Experimental results

Researchers measured H7C6NO2 (P-1, 32 atoms per cell, 153 K, diffraction) and found that its cell volume is 288.2 Å³.
When Na (α, hP2, P63/mmc, 2 atoms per cell, below 36 K) is measured, the cell volume is 75.63 Å³.
Researchers measured CuCrO2 (delafossite, R-3m, hexagonal axes, Z = 3, 300 K, hexagonal setting, diffraction) and found that its cell volume is 131.2 Å³.
Researchers measured LiSnPd2 (Fm-3m, 16 atoms per cell, diffraction) and found that its cell volume is 245.8 Å³.
When AgZn2GaSe4 (I-42m, Z = 2, polycrystal, powder X-ray diffraction) is measured, the cell volume is 371.5 Å³.
When NiPS (P213, Z = 4, diffraction) is measured, the cell volume is 169.9 Å³.
When Nb2SnC (P63/mmc, Z = 2, synchrotron powder X-ray diffraction) is measured, the cell volume is 125.1 Å³.
Researchers measured C8H10FeO12 (P-1, Z = 1, 298 K, diffraction) and found that its cell volume is 295 Å³.
When CaIn2Cu (Cmcm, Z = 4, diffraction) is measured, the cell volume is 353.4 Å³.
Researchers measured Eu2Ru2O7 (pyrochlore, Fd-3m, Z = 8) and found that its cell volume is 1078 Å³.
Researchers measured C5H7N9 (Pc, 42 atoms per cell, 200 K, diffraction) and found that its cell volume is 442.5 Å³.
When Co3SnInS2 (shandite-type, R-3m, hexagonal axes, Z = 3, hexagonal setting, powder X-ray diffraction) is measured, the cell volume is 329.2 Å³.